First-principles data

Sc2InS in R3m by r2SCAN → average interband ε₂ between 800 and 2500 nm 25
SnSi5C6 in P-4m2 by M11 → theoretical band gap 6.65 eV
Rb2MnVF6 in Fm-3m by r²SCAN+U → total magnetic moment per atom 0.20 Bohr magnetons per atom
HgZn3O4 in Pmn2_1, (120) face by r2SCAN → surface formation energy 0.87 J/m2
Sc2Zr3Ni4 in P21/c by r2SCAN → mean atoms-in-molecules (AIM) basin volume for Sc 11.9 Å³, mean atoms-in-molecules (AIM) basin volume for Zr 15.8 Å³, mean atoms-in-molecules (AIM) basin volume for Ni 21.6 Å³
NaTbP2S6 in P-1, at a temperature of 300 K by r2SCAN → κL,a 0.76 W/(m·K), b-axis lattice thermal conductivity 0.83 W/(m·K), lattice thermal conductivity along the c axis 0.89 W/(m·K)
TiTeO3F2 in P2_1/m by HSE06 → theoretical band gap 4.42 eV
CdZn4S3Te2 in R3m, +0.75% biaxial strain in the (11-20) plane by PBEsol → elastic strain energy 0.887 meV per atom, average in-plane stress (σxx + σyy)/2 (tensile > 0) 0.800 GPa
HfBe2 in P6/mmm, (11-22) face by r2SCAN → surface formation energy 2.34 J/m2
InAlB2N4 in Pm by GW (G0W0 from r²SCAN) → theoretical Eg^dir 3.556 eV
LiTaCoAl in F-43m, neutral Al vacancy, 32-atom cell by HSE06 → theoretical widest band gap in the vicinity of the Fermi level 0.842 eV, theoretical gap between the highest occupied and lowest unoccupied levels 0.000 eV
SrYCuSe3 in Cmcm by r²SCAN + SOC → undoped Seebeck coefficient at 600 K in the density-of-states scattering model -616 μV K⁻¹, undoped Seebeck coefficient at 900 K in the density-of-states scattering model -548 μV K⁻¹
HfCu5Zn7 in Imm2 by r2SCAN → E_form -0.14 eV per atom
Sr2MgPt3Sn4 in P-4m2 by r2SCAN → E_form -0.77 eV per atom
GdCu4Ag in F-43m by r2SCAN → slope of ω(P) for the highest-energy phonon 5.5 cm-1/GPa, −∂ln ν/∂ln V for the topmost phonon mode 2.37, minimum of −∂ln ωi/∂ln V over modes with ωi ≥ 50 cm-1 1.0, B0 117 GPa
zinc-blende indium monoantimonide in F-43m by rev-vdW-DF2 (remark: without LO-TO splitting) → top zone-centre optical mode 168 1/cm [measured: highest zone-centre phonon 184.8 cm⁻¹]
SrPb2SnCl8 in Pmmm by r²SCAN shifted to the HSE06 gap + SOC → long-wavelength index of refraction 2.06, ion-clamped dielectric constant 4.22, optical constant n at 589 nm 2.13, double refraction at long wavelengths 0.005, birefringence (λ = 589 nm) 0.006, Abbe coefficient 19
Ti4MnIr3 in I4/mmm by r2SCAN → absorption cross section per particle volume (C_abs/V) for a small sphere immersed in water, 400 to 700 nm 8.7 μm²/μm³, absorption cross section per particle volume (C_abs/V) for a small sphere immersed in water, 700 to 1350 nm 4.6 μm²/μm³
thortveitite-type scandium digermanate, (100) plane strained biaxially by +1.5% by r²SCAN+D3(BJ)-ATM → average high-frequency dielectric constant 3.576, isotropically averaged refractive index n(λ → ∞) 1.891 [measured: unstrained Sc2Ge2O7 (C2/m): refractive index 1.847]
Hf2SiO in P6_3/mmc, (0001) plane strained biaxially by +1.5% by PET-OMat-S (machine-learned potential) → wavenumber of the lowest-lying optical phonon at the Brillouin zone centre (negative if imaginary) 56.31 1/cm
NdTiGe in P4/nmm by r2SCAN → titanium electric field gradient (Vzz) -0.34 ×10²¹ V/m², η of the EFG at Ti 0.00, Ti quadrupolar coupling constant CQ (absolute value) 2.05 MHz, highest NQR transition frequency for Ti 0.440 MHz, germanium electric field gradient (Vzz) 2.30 ×10²¹ V/m², η of the EFG at Ge 0.00
Mg2SnSiN4 in I-42m, -1.5% [100] uniaxial strain by r²SCANh → theoretical Eg^dir 3.081 eV
Na2NiAlF7 weberite by r²SCAN+U → spacing between the uppermost valence band and the next one of like spin 0.16 eV
K2PbCoO4 in I-4 by r²SCAN+U → mean atomic volume 16.9 Å^3/atom